Calculations on MoMn₂Ge₅ in P4̄n2, #118 with DFT-r2SCAN yield a magnetization M of 0.25 Bohr magnetons per atom.

With DFT-PBE, we obtain for Ge incorporated on the P sublattice (Ge_P) in ordered In₀.₅Al₀.₅P₀.₅As₀.₅ in P3m1, #156 (substitution level 1/9) a substitutional energy of 1.41 eV.

When CoPO4 (Pnma) is measured, the ordered moment is 3.1 μB (for Co, neutron powder diffraction). Calculations on olivine cobalt(III) phosphate with DFT-r2SCAN yield a maximum local moment m_max of 2.91 μ_B, a saturation magnetic polarisation Js of 0.00 T and a lowest energy among non-FM spin configurations, referenced to FM of -29.5 meV per magnetic atom.

Calculations on rubidium hexafluorotantalate in P4₂/mcm, #132 with DFT-HSE06 yield a calculated Eg of 8.69 eV.

Calculations on K2PtSe2 in Immm with r2SCAN+rVV10 yield a lowest optical phonon frequency at Γ of 64 cm-1 and a highest zone-centre vibrational frequency including the LO shift of 233 cm-1.

With DFT-PBE, we obtain for PtCd₂ in Fm3̄m, #225 an E_f of -0.22 eV atom⁻¹.

Calculations on CoO(OH) in Pca21 with r2SCAN+rVV10 yield an E_f of -1.28 eV atom⁻¹.

With r2SCAN+rVV10, we obtain for spinel Y₂CdSe₄ a compression modulus of 60 GPa.

With DFT-HSE06, we obtain for CsAlTeSe in Immm, #71 a calculated Eg (direct) of 3.20 eV.

In experiments on GaN (P63mc) at ambient pressure, the density is 6.1 g/cm³ (298 K). In experiments on GaN (hexagonal, P63mc) at ambient pressure, a = 3.19, c = 5.177 Å (polycrystal, powder X-ray diffraction). With DFT-PBEsol, we obtain for wurtzite gallium nitride (P = 4 GPa) an a-axis length of 3.160 angstrom, a unit cell dimension c of 5.149 angstrom, a density ρ of 6.245 g/cc, an average nearest-neighbor distance ⟨dNN⟩ of 1.932 angstrom, a minimum distance from Ga to its nearest neighbors of 1.932 angstrom and a longest Ga bond length in the first coordination shell of 1.939 angstrom.

With DFT-PBEsol, we obtain for ditantalum boride in P3̄m1, #164 a lowest zone-center optical phonon frequency (negative if imaginary) of 129.3 cm-1.

With r2SCAN+rVV10, we obtain for RbInS2 in I4/mcm a density ρ of 4.10 g/cc, an energy relative to competing phases of 24 meV per atom and an atomization energy per atom of 3.56 eV atom⁻¹.